Simulation summary

In experiments on TaN (hcp), the linear thermal expansion coefficient is 3.6 10⁻⁶/K. In experiments on TaN (hexagonal), the heat capacity is 40.6 J/(mol K) (298 K). In experiments on TaN (phase not stated), the standard entropy is 42.7 J/(mol K) (298 K). Calculations on θ-TaN with r2SCAN meta-GGA yield an orientation-averaged linear thermal expansion coefficient αL(300 K) of 4.181 ×10⁻⁶ K⁻¹, a Gruneisen gamma at room temperature of 1.581, a heat capacity Cp at room temperature of 37.40 J/(mol K) and an entropy at 298.15 K of 34.12 J/(mol K).

Experiment gives TiAl3 (I4/mmm) a linear thermal expansion coefficient of 14 10⁻⁶/K. Experiment gives TiAl3 (γ, I4/mmm) a standard entropy of 94.6 J/(mol K) (298 K). Experiment gives TiAl3 (I4/mmm) a heat capacity of 90.48 J/(mol K) (powder, 298.15 K, adiabatic calorimetry). Calculations on cubic TiAl3 with GGA-PBEsol yield an orientation-averaged linear thermal expansion coefficient αL(300 K) of 11.61 ×10⁻⁶ K⁻¹, a Gruneisen gamma at room temperature of 1.617, a heat capacity Cp at room temperature of 90.92 J/(mol K) and an entropy at 298.15 K of 91.36 J/(mol K).